Compound & Space group & Case & Method & Remark & Result & measured \\
\hline
Al2Ga2N3P & Pmm2 & - & PBEsol & - & lowest optical phonon at the zone centre (negative if imaginary) 114.6 cm⁻¹ & - \\
MoS8W3 & P-6m2 & - & r2SCAN+rVV10 & - & lattice thermal conductivity along a at 300 K by the Boltzmann equation in r2SCAN 184.19 W/(m K); lattice thermal conductivity along b at 300 K by the Boltzmann equation in r2SCAN 184.19 W/(m K); lattice thermal conductivity along c at 300 K by the Boltzmann equation in r2SCAN 1.75 W/(m K); free path beyond which half of the heat is carried at 300 K by the Boltzmann equation in r2SCAN 370.3 nm; mean lattice thermal conductivity with one isotope of each element at 300 K by the Boltzmann equation in r2SCAN 164.50 W/(m K); share of the heat-carrying phonons' scattering that is by four-phonon collisions at 300 K by the Boltzmann equation in r2SCAN 4.0 % & - \\
PtRu2Y4 & R-3m & - & r2SCAN & - & absorption of a small sphere in water (400 to 700 nm) 19 μm²/μm³; absorption of a small sphere in water (700 to 1350 nm) 4.4 μm²/μm³ & - \\
AgCd2AlTe4 & I-42m & Al vacancy & r2SCAN+rVV10 with HSE06 band edges & - & transition level above valence band (0/-1) 0.68 eV; transition level below conduction band (0/-1) 1.15 eV; transition level above valence band (-2/-3) 1.32 eV; transition level below conduction band (-2/-3) 0.50 eV & - \\
Ag3TeBr2Cl6 & C2/m & - & r2SCAN+rVV10 & - & net spin moment (with spin-orbit coupling) 0.35 μB per formula unit & - \\
C12H9F6N4P & P21 & - & r2SCAN+rVV10 shifted to the HSE06 gap & - & onset of direct absorption at 1 per μm 4.80 eV; calculated onset above band gap 0.00 eV; onset of direct absorption at 10 per μm 4.86 eV; direct absorption at 589 nm 0.00 per μm; efficiency of an ideal solar cell 0.5 μm thick by direct absorption 0.0 % & - \\
Ba6PtSr2 & Fm-3m & - & r2SCAN & - & mean Bader basin volume (Ba) 50.6 Å³; mean Bader basin volume (Sr) 86.1 Å³; mean Bader basin volume (Pt) 46.5 Å³ & - \\
β-Al1.25In0.25Ga0.5O3/β-Al0.75Ga1.25O3 on β-Ga2O3(010) & - & - & a dielectric-dependent hybrid with spin–orbit coupling & - & electron barrier from the first layer into the second 0.011 eV; calculated first layer's gap 5.919 eV; calculated second layer's gap 5.781 eV & - \\
K2NaAs & P63/mmc & - & r2SCAN+rVV10 & - & volume 31.6 Å³/atom & - \\
MnRbS2 & I-4m2 & in the unit cell of RbMnSe2 & LDA & - & net moment 0.97 μB/atom & - \\
AgPdP & F-43m & - & PBEsol & - & elastic Debye temperature 275.7 K & - \\
Au3Mn2Pd3 & Immm & - & r2SCAN with spin–orbit coupling & - & magnetic hardness parameter 0.74; bound on the energy product 127 kJ/m³; spin magnetisation 0.80 T & - \\
Al3In2N4Sb & R3m & - & r2SCAN & - & lowest optical phonon at the zone centre (negative if imaginary) 14.14 cm⁻¹ & - \\
C18H16S2 & P21/c & at 1.5 GPa & HSEsol & doubtful & hole mass (harmonic mean over directions) 2.958 m_e & - \\
AlO9V3 & C2/c & holes & r2SCAN with spin–orbit coupling & The holes are so heavy that they may hop rather than move in bands, which the calculation assumes & Seebeck coefficient at 600 K (doping 1e+18 per cm³) 789 μV/K; Seebeck coefficient at 600 K (doping 1e+19 per cm³) 590 μV/K; Seebeck coefficient at 600 K (doping 1e+20 per cm³) 391 μV/K; Seebeck coefficient at 600 K (doping 1e+21 per cm³) 190 μV/K & - \\
Ti2N (210) [P42/mnm]/TaBO4 (100) [I41/amd] & - & - & r2SCAN+rVV10 & - & shortest distance across 1.92 Å; interface dipole -0.453 eV & - \\
KSrRhO3 & C2/m & - & r2SCAN & - & states at the Fermi level per eV per atom of its element (Sr 4d) 0.047; states at the Fermi level per eV per atom of its element (Rh 4d) 0.94; states at the Fermi level per eV per atom of its element (O 2p) 0.22 & - \\
SSe5Sn3 & R3 & [1-100]–[11-20] shear strain: +2.4% & GW (G0W0@HSE06) & - & calculated smallest direct gap 1.704 eV & unstrained SSe5Sn3 (alloy, P-3m1): optical gap 1.41 eV (300 K, piezoreflectance) \\
F8Na2NiPb & Cmmm & - & HSE06 & - & calculated band gap 2.73 eV & - \\
GaK2O4Y & P2/m & - & MACE-MPA-0 (machine-learned potential) & - & lowest optical phonon at the zone centre (negative if imaginary) -97.90 cm⁻¹ & - \\
Ni2SiO5 & P21/c & - & r2SCAN+U & - & calculated band gap 0.00 eV & - \\
NbSbTi & I4mm & - & PET-OMat-S (machine-learned potential) & - & shear modulus (Hill average) 68.83 GPa; Young's modulus (Hill average) 176.0 GPa; elastic constant C11 198.1 GPa; elastic constant C12 104.5 GPa; elastic constant C13 80.21 GPa; elastic constant C33 270.8 GPa & - \\
GaVZn2 & P4/mmm & - & r2SCAN & - & density 7.50 g/cm³; cohesive energy 2.78 eV/atom; states at Fermi level 0.238 per eV per atom & - \\
C14H19NO4 & P21 & - & r2SCAN+rVV10 & - & field gradient Vzz (N) -6.74 ×10²¹ V/m²; field gradient's asymmetry (N) 0.36; quadrupole coupling size (N) 3.33 MHz; highest NQR line (N) 2.80 MHz & - \\
Hg2S3Zn & Cmc21 & vacancy on the Hg sublattice (VHg) & HSE06 & further charges may be stable & transition level above valence band (+4/+2) 0.38 eV; transition level below conduction band (+4/+2) 0.88 eV; transition level above valence band (+2/-2) 0.70 eV; transition level below conduction band (+2/-2) 0.56 eV & - \\
CdIn2N4Si & I-42m & - & HSE06 & - & mean electron mass 0.18 m_e & - \\
BaSrPd & C2/m & - & r2SCAN+rVV10 & - & width of hyperbolic range 0.00 eV; mean interband ε2 from 800 to 2500 nm 22 & - \\
GaGeNaS4 & I-4 & - & SCAN & - & volume 23.9 Å³/atom & - \\
C16H11Cl4CsO6 & P-1 & - & r2SCAN+rVV10 & - & energy above hull 271 meV/atom; cohesive energy 4.96 eV/atom; density 1.97 g/cm³ & - \\
Ga2GeNa2S6 & Fdd2 & - & r2SCAN shifted to the HSE06 gap & - & refractive index at long wavelengths 2.12; electronic permittivity 4.49; refractive index at 589 nm 2.20; birefringence at long wavelengths 0.019; birefringence at 589 nm 0.022; Abbe number 19 & - \\
C16H11IS & P1 & - & DD-r2SCANH & - & calculated smallest direct gap 3.297 eV & - \\
AsBi2Ca6P & P21/c & - & r2SCAN+rVV10 & - & elastic constant (C44) 24.8 GPa; elastic constant (C55) 19.1 GPa; elastic constant (C66) 24.9 GPa; elastic constant (C15) 0.2 GPa; elastic constant (C25) 0.7 GPa; elastic constant (C35) -1.0 GPa & - \\